r2SCAN meta-GGA gives Al3CuMn2 [No. 65] a largest spin moment within a sphere of 3.09 μB.
r2SCAN meta-GGA gives CrV15 [No. 65] a largest spin moment within a sphere of 1.06 μB.
r2SCAN+U gives Ca2Cu(SeO2Cl)2(SeO3)2 [P-1] a largest spin moment within a sphere of 0.71 μB.
r2SCAN meta-GGA gives Cr5Mo4 [No. 139] a largest spin moment within a sphere of 2.67 μB.
r2SCAN+U predicts that FeHfF6 [Immm] has a largest spin moment within a sphere of 3.51 μB.
r2SCAN meta-GGA predicts that Hf2ZrFe [Cmcm] has a largest spin moment within a sphere of 1.64 μB.
r2SCAN meta-GGA gives Gd5In3 [I4/mcm] a largest spin moment within a sphere of 7.41 μB and a best other order less best altermagnet of -45 meV per magnetic atom.
r2SCAN meta-GGA gives Mn8N [No. 136] a largest spin moment within a sphere of 3.76 μB, a mean spin splitting in the top 1 eV of filled states of 0.058 eV, a mean spin splitting in the bottom 1 eV of empty states of 0.031 eV, a largest spin polarisation of a current of 7 % and a best other order less best altermagnet of 42 meV per magnetic atom.
r2SCAN meta-GGA predicts that OsTiCaO6 [No. 5] has a largest spin moment within a sphere of 0.82 μB.
In the lab, NiCsCl3 (P63/mmc) shows an ordered moment of 1.1 μB (for Ni, neutron diffraction). r2SCAN+U+rVV10 predicts that NiCsCl3 [No. 194] has a largest spin moment within a sphere of 1.67 μB and a best other order less best altermagnet of -0.5 meV per magnetic atom.
r2SCAN meta-GGA predicts that Ga6Co6Y [No. 71] has a largest spin moment within a sphere of 1.75 μB and a best other order less best altermagnet of -89 meV per magnetic atom.
r2SCAN meta-GGA gives Nb4NiC2S4 [No. 10] a largest spin moment within a sphere of 1.13 μB.
r2SCAN+U predicts that Co2MgCaF8 [No. 65] has a largest spin moment within a sphere of 2.64 μB.
r2SCAN+rVV10 predicts that GeVSe3 [No. 11] has a largest spin moment within a sphere of 1.79 μB.
r2SCAN meta-GGA predicts that Sr2Mn2Cu15 [R-3m] has a largest spin moment within a sphere of 3.80 μB.
r2SCAN+U gives CoCrO4 [Pnma] a largest spin moment within a sphere of 2.54 μB, a mean spin splitting in the top 1 eV of filled states of 0.025 eV, a mean spin splitting in the bottom 1 eV of empty states of 0.009 eV and a best other order less best altermagnet of 1.0 meV per magnetic atom.